Computed values

DFT (r2SCAN) gives Ti<sub>3</sub>VC<sub>2</sub> (Imma, orthorhombic) an E_above_hull of 66 meV/atom, an energy of cohesion of 6.35 eV/atom, a Fermi-level density of states of 0.49 per eV per atom, an unenhanced Sommerfeld coefficient γ of 6.90 mJ/(mol K²) and a ρ<sub>calc</sub> of 4.81 g/cm^3.
DFT (r2SCAN) gives Y8As4PSe3 (R-3m) an E_above_hull of 9 meV/atom, an energy of cohesion of 5.43 eV/atom, a Fermi-level density of states of 0.30 per eV per atom, an unenhanced Sommerfeld coefficient γ of 11.2 mJ/(mol K²) and a ρ<sub>calc</sub> of 5.49 g/cm^3.
DFT (r2SCAN) gives SrIr2Al2 (P4/nmm) an E_above_hull of 50 meV/atom, an energy of cohesion of 5.42 eV/atom, a Fermi-level density of states of 0.33 per eV per atom, an unenhanced Sommerfeld coefficient γ of 3.95 mJ/(mol K²), a ρ<sub>calc</sub> of 9.22 g/cm^3 and an E<sub>form</sub> (SOC) of -0.755 eV/atom.
DFT (r2SCAN) predicts that RhIrPt (P3m1, trigonal) has an E_above_hull of 45 meV/atom, an energy of cohesion of 6.07 eV/atom, a Fermi-level density of states of 1.31 per eV per atom, an unenhanced Sommerfeld coefficient γ of 9.24 mJ/(mol K²), a ρ<sub>calc</sub> of 18.83 g/cm^3 and an E<sub>form</sub> (SOC) of 0.005 eV/atom.
DFT (r2SCAN) gives V2MnIr3 (Cmmm) an E_above_hull of 11 meV/atom, an energy of cohesion of 6.21 eV/atom, a Fermi-level density of states of 0.58 per eV per atom, an unenhanced Sommerfeld coefficient γ of 8.28 mJ/(mol K²), a ρ<sub>calc</sub> of 14.81 g/cm^3 and an E<sub>form</sub> (SOC) of -0.548 eV/atom.
DFT (r2SCAN) predicts that AgAu<sub>5</sub>Al<sub>2</sub> (Immm, orthorhombic) has an E_above_hull of 96 meV/atom, an energy of cohesion of 3.56 eV/atom, a Fermi-level density of states of 0.29 per eV per atom, an unenhanced Sommerfeld coefficient γ of 5.52 mJ/(mol K²), a ρ<sub>calc</sub> of 13.85 g/cm^3 and an E<sub>form</sub> (SOC) of -0.178 eV/atom.
DFT (r2SCAN) predicts that Mg<sub>4</sub>Zn<sub>3</sub> (P6/mmm, hexagonal) has an E_above_hull of 33 meV/atom, an energy of cohesion of 1.68 eV/atom, a Fermi-level density of states of 0.32 per eV per atom, an unenhanced Sommerfeld coefficient γ of 5.32 mJ/(mol K²) and a ρ<sub>calc</sub> of 3.80 g/cm^3.
DFT (r2SCAN) predicts that La<sub>4</sub>CNCl<sub>2</sub> (P2/m, monoclinic) has an E_above_hull of 0.0 meV/atom, an energy of cohesion of 5.41 eV/atom, a Fermi-level density of states of 0.32 per eV per atom, an unenhanced Sommerfeld coefficient γ of 6.08 mJ/(mol K²) and a ρ<sub>calc</sub> of 5.94 g/cm^3.
DFT (r2SCAN) predicts that CaPdIn<sub>4</sub> (Pmma, orthorhombic) has an E_above_hull of 59 meV/atom, an energy of cohesion of 3.11 eV/atom, a Fermi-level density of states of 0.35 per eV per atom, an unenhanced Sommerfeld coefficient γ of 4.86 mJ/(mol K²) and a ρ<sub>calc</sub> of 7.08 g/cm^3.
In the lab, Pt3Tl2 (P63/mmc) shows a Sommerfeld coefficient of 0.52 mJ/(mol K²) (from the low-temperature heat capacity, on a single crystal). DFT (r2SCAN) predicts that Pt<sub>3</sub>Tl<sub>2</sub> (P6<sub>3</sub>/mmc, hexagonal) has an E_above_hull of 0.0 meV/atom, an energy of cohesion of 4.40 eV/atom, a Fermi-level density of states of 0.10 per eV per atom, an unenhanced Sommerfeld coefficient γ of 1.20 mJ/(mol K²), a ρ<sub>calc</sub> of 16.8 g/cm^3 and an E<sub>form</sub> (SOC) of -0.119 eV/atom.
DFT (r2SCAN) predicts that Nb<sub>5</sub>Ga<sub>13</sub> (Cmmm, orthorhombic) has an E_above_hull of 0.0 meV/atom, an energy of cohesion of 4.20 eV/atom, a Fermi-level density of states of 0.29 per eV per atom, an unenhanced Sommerfeld coefficient γ of 12.4 mJ/(mol K²) and a ρ<sub>calc</sub> of 7.96 g/cm^3.
DFT (r2SCAN) predicts that Li5Zn2Al2 (P-3m1) has an E_above_hull of 2 meV/atom, an energy of cohesion of 2.21 eV/atom, a Fermi-level density of states of 0.26 per eV per atom, an unenhanced Sommerfeld coefficient γ of 5.58 mJ/(mol K²) and a ρ<sub>calc</sub> of 2.68 g/cm^3.
DFT (r2SCAN) gives TaMoFe (P4/nmm, tetragonal) an E_above_hull of 56 meV/atom, an energy of cohesion of 6.17 eV/atom, a Fermi-level density of states of 0.53 per eV per atom, an unenhanced Sommerfeld coefficient γ of 3.72 mJ/(mol K²), a ρ<sub>calc</sub> of 12.25 g/cm^3 and an E<sub>form</sub> (SOC) of -0.088 eV/atom.
DFT (r2SCAN) gives SrScSi4 (Pbam) an E_above_hull of 103 meV/atom, an energy of cohesion of 4.48 eV/atom, a Fermi-level density of states of 0.41 per eV per atom, an unenhanced Sommerfeld coefficient γ of 5.88 mJ/(mol K²) and a ρ<sub>calc</sub> of 3.35 g/cm^3.
DFT (r2SCAN) gives Sc<sub>5</sub>Cu<sub>2</sub>Te (I4/mcm, tetragonal) an E_above_hull of 2 meV/atom, an energy of cohesion of 4.27 eV/atom, a Fermi-level density of states of 0.42 per eV per atom, an unenhanced Sommerfeld coefficient γ of 7.92 mJ/(mol K²), a ρ<sub>calc</sub> of 4.86 g/cm^3 and an E<sub>form</sub> (SOC) of -0.489 eV/atom.
r2SCAN+U predicts that Na<sub>3</sub>Mn<sub>4</sub>F<sub>12</sub> (Im-3, cubic) has an E_above_hull of 15 meV/atom, a Fermi-level density of states of 0.18 per eV per atom, an unenhanced Sommerfeld coefficient γ of 8.0 mJ/(mol K²) and a ρ<sub>calc</sub> of 3.41 g/cm^3.
DFT (r2SCAN) predicts that PuZrF<sub>6</sub> (Fm-3m, cubic) has an E_above_hull of 163 meV/atom, an energy of cohesion of 5.61 eV/atom, a Fermi-level density of states of 0.26 per eV per atom, an unenhanced Sommerfeld coefficient γ of 4.96 mJ/(mol K²), a ρ<sub>calc</sub> of 4.22 g/cm^3 and an E<sub>form</sub> (SOC) of -3.791 eV/atom.
DFT (r2SCAN) gives Ti<sub>2</sub>Ni<sub>4</sub>Cu<sub>3</sub> (P-3m1, trigonal) an E_above_hull of 81 meV/atom, an energy of cohesion of 4.64 eV/atom, a Fermi-level density of states of 0.46 per eV per atom, an unenhanced Sommerfeld coefficient γ of 9.72 mJ/(mol K²) and a ρ<sub>calc</sub> of 8.14 g/cm^3.
DFT (r2SCAN) gives CaLaPt2Zn4 (Amm2) an E_above_hull of 34 meV/atom, an energy of cohesion of 3.61 eV/atom, a Fermi-level density of states of 0.48 per eV per atom, an unenhanced Sommerfeld coefficient γ of 9.04 mJ/(mol K²), a ρ<sub>calc</sub> of 8.83 g/cm^3 and an E<sub>form</sub> (SOC) of -0.690 eV/atom.
DFT (r2SCAN) gives SrPtGe<sub>2</sub>Si (I4mm, tetragonal) an E_above_hull of 32 meV/atom, an energy of cohesion of 4.64 eV/atom, a Fermi-level density of states of 0.31 per eV per atom, an unenhanced Sommerfeld coefficient γ of 3.65 mJ/(mol K²), a ρ<sub>calc</sub> of 7.64 g/cm^3 and an E<sub>form</sub> (SOC) of -0.653 eV/atom.
DFT (r2SCAN) gives SrZnInGa<sub>2</sub> (Imm2, orthorhombic) an E_above_hull of 20 meV/atom, an energy of cohesion of 2.70 eV/atom, a Fermi-level density of states of 0.24 per eV per atom, an unenhanced Sommerfeld coefficient γ of 2.80 mJ/(mol K²) and a ρ<sub>calc</sub> of 6.10 g/cm^3.
DFT (r2SCAN) gives BaIn4Ga2 (Cmmm) an E_above_hull of 71 meV/atom, an energy of cohesion of 2.77 eV/atom, a Fermi-level density of states of 0.41 per eV per atom, an unenhanced Sommerfeld coefficient γ of 6.72 mJ/(mol K²) and a ρ<sub>calc</sub> of 6.59 g/cm^3.
DFT (r2SCAN) predicts that BaCaPdAg (R3m, rhombohedral) has an E_above_hull of 79 meV/atom, an energy of cohesion of 3.17 eV/atom, a Fermi-level density of states of 0.45 per eV per atom, an unenhanced Sommerfeld coefficient γ of 4.20 mJ/(mol K²) and a ρ<sub>calc</sub> of 5.42 g/cm^3.
DFT (r2SCAN) predicts that Nb<sub>2</sub>Fe<sub>5</sub>SiB<sub>2</sub> (P4/mbm, tetragonal) has an E_above_hull of 133 meV/atom, an energy of cohesion of 5.63 eV/atom, a Fermi-level density of states of 0.30 per eV per atom, an unenhanced Sommerfeld coefficient γ of 7.2 mJ/(mol K²) and a ρ<sub>calc</sub> of 8.13 g/cm^3.